Calculated properties

Compound & Symmetry & System & Theory & Remark & Result & experiment \\
\hline
Ba2Sc2(B2O5)(BO3)2 & C2/c & - & r2SCAN meta-GGA & - & cell volume per atom 12.3 Å³/atom & volume = 12.30 Å³/atom (diffraction) \\
VCo$_{2}$S$_{3}$ & P2$_{1}$/m & - & r²SCAN+rVV10 & - & number of 3d electrons per cobalt atom in filled states 7.7; DOS-weighted average of E − E$_{VBM}$ over occupied Co 3d states -2.55 eV; number of 3d electrons per vanadium atom in filled states 3.9; DOS-weighted average of E − E$_{VBM}$ over occupied V 3d states -2.34 eV; number of 3p electrons per sulfur atom in filled states 4.6; DOS-weighted average of E − E$_{VBM}$ over occupied S 3p states -4.13 eV & - \\
Tl$_{3}$Sc$_{5}$ & P4/mmm & - & MACE-MPA-0 (machine-learned potential) & doubtful: it relaxed to a cell whose proportions differ from the given one's by over 8% & lowest q = 0 optical phonon frequency ν$_{opt}$ (minus sign if imaginary) 41.91 cm^-1 & - \\
PaAgLi$_{2}$Cl$_{8}$ & P$\bar{1}$ & - & r²SCAN+rVV10 & - & ΔE$_{f}$ -1.86 eV atom⁻¹ & - \\
BaNi & P63/mmc & - & HSE03 & - & lowest q = 0 optical phonon frequency ν$_{opt}$ (minus sign if imaginary) 52.97 cm^-1 & - \\
GaNi$_{2}$Ta & Fm$\bar{3}$m & - & GGA-PBEsol & without LO-TO splitting & top zone-centre optical mode 198 cm^-1 & - \\
NiYSb & P6$_{3}$/mmc & - & r2SCAN meta-GGA & without LO-TO splitting & top zone-centre optical mode 245 cm^-1 & - \\
Ga$_{7}$Ag$_{5}$Ba & Imm2 & - & r2SCAN meta-GGA & - & density of states at the Fermi level 0.25 per eV per atom & - \\
FeTa$_{2}$B$_{2}$ & P4/mbm & - & r2SCAN meta-GGA & - & largest atomic magnetic moment 2.19 μ_B; spontaneous magnetization 0.00 T; magnitude of the spin polarisation P at the Fermi energy 0.00 %; E(lowest non-FM order) − E(FM) -52 meV per magnetic atom & - \\
Al10Si2O19 & Pm & - & r2SCAN meta-GGA & - & highest electromechanical coupling k² in the thickness-shear mode 3.7 %; largest thin-film piezoelectric coefficient e$_{31}$,f 0.47 C/m2; maximum energy harvesting figure of merit 3.7 GPa & - \\
GaAlHf$_{6}$N & F$\bar{4}$3m & - & r2SCAN meta-GGA & - & cell volume per atom 18.3 Å³/atom & - \\
C$_{10}$H$_{10}$BaO$_{8}$S$_{2}$ & C2/c & - & r²SCAN+rVV10 shifted to the HSE06 gap & - & refractive index n (λ → ∞) 1.80; optical permittivity ε$_{opt}$ 3.23; real part of the complex refractive index at 589 nm 1.86; Δn (long-wavelength limit) 0.131; optical birefringence at 589 nm 0.162; Abbe number V$_{d}$ 17 & - \\
Ni$_{2}$La$_{2}$O$_{5}$ & P4$_{2}$/m & 300 K & r²SCAN+U & - & 100 × F$_{cubic}$/F$_{harmonic}$ at classical thermal displacements 15; 100 × τ$_{4ph}$⁻¹/τ$_{total}$⁻¹ for heat-carrying modes 3; tunnelling contribution as a percentage of thermal conductivity 3 & - \\
InV$_{2}$Nb & P4/mmm & - & r2SCAN meta-GGA & - & modulus of rigidity (G) 71.5 GPa; Young's modulus 177 GPa; Poisson coefficient 0.24; D$_{calc}$ 7.46 g/cm3; B 113 GPa; elastic anisotropy index Aᵁ 0.22 & - \\
Zr2FeCu & P4/mmm & - & r2SCAN meta-GGA & - & mean Bader atomic volume of zirconium 15.3 Å3; mean Bader atomic volume of iron 19.0 Å3; mean Bader atomic volume of copper 18.3 Å3 & - \\
Sn$_{2}$Sr$_{5}$P$_{6}$ & Pbam & - & r²SCAN+rVV10 & - & splitting of the top two valence bands 0.00 eV & - \\
InY$_{3}$C & Pm$\bar{3}$m & p-type conduction & HSE06 + spin-orbit coupling & - & Seebeck coefficient α for a doping density of 1e+18/cm³ at 600 K -31 uV/K; Seebeck coefficient α for a doping density of 1e+19/cm³ at 600 K -29 uV/K; Seebeck coefficient α for a doping density of 1e+20/cm³ at 600 K 5 uV/K; Seebeck coefficient α for a doping density of 1e+21/cm³ at 600 K 70 uV/K & - \\
GaLiO$_{2}$ & Pna2$_{1}$ & - & r2SCAN meta-GGA & - & modulus of rigidity (G) 50 GPa; Young's modulus 129 GPa & - \\
(100)-oriented A15 SnZr$_{3}$ surface & - & outermost layer Zr, subsurface Zr$_{2}$Sn & r2SCAN meta-GGA & - & electron work function 3.24 eV & - \\
AcSF & P4/nmm & Br substitutional on S (BrS) & HSE06 hybrid DFT & - & E(1+/0) - E$_{VBM}$ 2.89 eV; E$_{CBM}$ - E(1+/0) 0.02 eV & - \\
YTbK$_{2}$Se$_{4}$ & P2/m & - & r²SCAN+rVV10 & 4f levels left out & energy above the convex hull 0.0 meV atom⁻¹; D$_{calc}$ 4.66 g/cm3 & - \\
Zn$_{8}$Ag & I4/mmm & - & r2SCAN meta-GGA & - & maximum ρλ over the transport axes 7.89 ×10⁻¹⁶ Ω m² & - \\
LiSrAlF6 & P-31c & - & PBE0 & - & B$_{0}$ 63 GPa & - \\
Zn$_{3}$Li$_{3}$Cu$_{8}$ & C2/m & - & WC & doubtful: it includes the strain energy of another functional's geometry & mixing enthalpy with respect to Immm Cu$_{4}$Zn$_{3}$ and Immm Cu$_{4}$Li$_{3}$ -37.89 meV atom⁻¹ & - \\